Computed values

MgMoO4 [I41/amd] was studied in HSE, where its calculated band-gap energy equals 5.18 eV. In the lab, MgMoO4 (C2/m) shows an optical gap of 4.97 eV (the energy at which the edge's Urbach tails converge, from 100 to 500 K, by optical absorption, on a single crystal).